Simulation summary

GGA-PBEsol run on inverse perovskite La3InN finished: electrical resistivity at 300 K = 34 μΩ-cm
r2SCAN meta-GGA run on CsYMgSe3 (Cmcm) finished: crystal density = 4.20 g/cm³, energy above the convex hull of competing phases = -2 meV per atom, cohesive energy = 4.20 eV atom⁻¹
r²SCAN+U run on MgV2O6 (I4/mmm) finished: crystal density = 1.49 g/cm³
GGA-PBEsol run on Ga2InN3 (I-4m2) finished: directionally averaged hole effective mass (harmonic mean) = 0.215 m₀, VRH shear modulus G = 81.62 GPa, Hill-averaged Young's modulus = 210.6 GPa, C11 = 303.8 GPa, C12 = 60.82 GPa
PBE+D3(BJ) run on β-GaSe (P63/mmc), sheet, 4 layers finished: cleaving energy = 0.3 J m⁻²
r2SCAN meta-GGA run on Ba2SrWO6 (P21/c) finished: cell volume per atom = 16 Å³/atom
r²SCAN+rVV10 run on HgV2O6 (C2/m) finished: crystal density = 6.11 g/cm³, energy above the convex hull of competing phases = 6 meV per atom, cohesive energy = 5.17 eV atom⁻¹
r2SCAN meta-GGA run on Zr3CON (Imm2) finished: magnetic moment per atom = 0.0 μ_B/atom
GGA-PBEsol run on zircon (ZrSiO4) finished: C33 = 465.4 GPa, C44 = 103.8 GPa, Poisson's ratio (Voigt–Reuss–Hill average) = 0.301, speed of sound (longitudinal, polycrystalline) = 8.761 km/s, aggregate shear-wave velocity VS = 4.678 km/s, Debye temperature from elastic constants = 701.1 K [measured: C33 490.8 GPa (single crystal, 295 K, adiabatic), C44 113.1 GPa (single crystal, 295 K, adiabatic), Poisson's ratio 0.25 (zircon, 298 K), longitudinal speed of sound 8.935 km/s (zircon, single crystal, 298 K, Hill average from single-crystal elastic constants, ultrasonic pulse), transverse speed of sound 4.828 km/s (zircon, single crystal, 298 K, Hill average from single-crystal elastic constants, ultrasonic pulse), Debye temperature 718 K (single crystal, from elastic constants, mean sound speed from measured single-crystal elastic constants)]
r2SCAN meta-GGA run on K2NaIF2 (P21/m) finished: crystal density = 2.84 g/cm³, energy above the convex hull of competing phases = 88 meV per atom, cohesive energy = 3.41 eV atom⁻¹
r2SCAN meta-GGA run on TiTaMoAl (P4mm) (remark: doubtful) finished: mean carrier speed at the Fermi energy = 2.746 10⁵ m/s, ρ0 × λ (∥ c) = 18.41 10⁻¹⁶ Ω m²
r²SCAN+rVV10 run on BeTi2N3 (P63mc) finished: flat-surface absorptance averaged over the solar spectrum = 60 %, plasmonic figure of merit −ε′/ε″ at 633 nm = 0.00, R at 633 nm = 34 %